First-principles data

Q: What does AM05 give for Co2MgTa (Fm-3m) (fixed MgTaRu2 cell)?
A: The calculated band-gap energy is 0.00 eV.

Task: estimate the DFT (LDA) result for MgTa3 (P4/mmm).
Answer: K_0 136 GPa

Task: estimate the DFT-r2SCAN result for AgAlZr (Cmcm).
Answer: K_0 111 GPa

Q: What does DFT-r2SCAN give for ZrTiO4 (Pmmm) (-2.4% uniaxial strain along [010])?
A: The unit cell dimension a is 3.155 Å, the b-axis lattice constant is 6.528 Å, the c-axis length is 6.713 Å, the density ρ is 4.878 g/cm^3, the average nearest-neighbor distance is 1.998 Å and the distance from oxygen to the closest atom in its first coordination shell is 1.918 Å.
Experiment gives unstrained ZrTiO4 (orthorhombic, Pbcn) a density of 5.06 g/cm³.

Q: What does DFT-PBEsol give for Y3Sb2Te (P-3m1)?
A: The K_0 is 65 GPa.

Task: estimate the optB86b-vdW result for BrCsNa8 (R3m).
Answer: density ρ 1.62 g/cm^3, formation energy ΔE_cp relative to the most competing phases 102 meV/atom and DOS at the Fermi level 0.48 per eV per atom

Q: What does r²SCAN+U give for K2MgMnF6 (Fm-3m)?
A: The formation enthalpy is -3.31 eV per atom.

Q: What does DFT-r2SCAN give for AsSc3Te2 (C2/c)?
A: The C46 is 16.0 GPa.

Task: estimate the r²SCAN+rVV10 result for Ag3CrSe4 (P-43m).
Answer: net magnetization 0.062 T and spin polarization at the Fermi level 47 %

Q: What does HSE06 with spin–orbit coupling give for p-type carriers in CdHgSTe (R3m)?
A: The max. power factor/τ (T = 300 K) is 4.2 ×10¹⁰ W/(m K² s), the max. power factor/τ (T = 600 K) is 9.4 ×10¹⁰ W/(m K² s) and the max. power factor/τ (T = 900 K) is 14 ×10¹⁰ W/(m K² s).

Q: What does DFT-PBEsol give for zinc-blende cadmium sulfide?
A: The average volume per atom is 24.8 A^3/atom.
Experiment gives it a volume of 24.81 Å³/atom (diffraction).

Q: What does DFT-r2SCAN give for IrMg2Zn (Cmcm)?
A: The reflectivity for light of wavelength 450 nm is 48 %, the reflectivity for light of wavelength 550 nm is 51 %, the reflectivity for light of wavelength 633 nm is 50 % and the reflectivity for light of wavelength 650 nm is 50 %.

Task: estimate the r²SCAN+rVV10 result for MnNa4Pu3Se8 (R-3m).
Answer: shortest Mn–Se bond length 2.78 Å, shortest Pu–Se bond length 2.87 Å and shortest Na–Se bond length 2.97 Å

Task: estimate the DFT-r2SCAN result for Er2(SeO3)3 (P-1).
Answer: average volume per atom 14.9 A^3/atom
As measured, Er2(SeO3)3 (P-1) has a volume of 14.99 Å³/atom (diffraction).

Q: What does Boltzmann equation in PET-MAD, on a structure that the potential relaxed and DFT didn't give for LiVRuGe (F-43m) (temperature: 300)?
A: The mean lattice thermal conductivity κ_L at 300 K (BTE, machine learning potential) is 18.55 W/m·K, the phonon thermal conductivity in the direction of highest conductivity at 300 K from Boltzmann transport calculations with an ML potential is 18.55 W/m·K, the Boltzmann-transport lattice thermal conductivity κ_l along the poorest-conducting direction at 300 K from a machine-learned force field is 18.55 W/m·K, the ratio of maximum to minimum directional lattice thermal conductivity at 300 K from the Boltzmann transport equation with a machine learning interatomic potential is 1.00, the directionally averaged lattice thermal conductivity κ_L of the isotopically pure crystal at 300 K from the phonon BTE with an ML potential is 20.31 W/m·K and the mode-averaged relative phonon linewidth ⟨Γ/ω⟩ (MLFF + BTE, 300 K) is 0.50 %.

Q: What does r²SCAN with HSE06 band edges give for Mg_i in rutile titanium dioxide (Δμ at the growth limit of lowest defect ΔH_f) (remark: further charges may be stable)?
A: The formation energy for E_F in the middle of the band gap is -0.93 eV.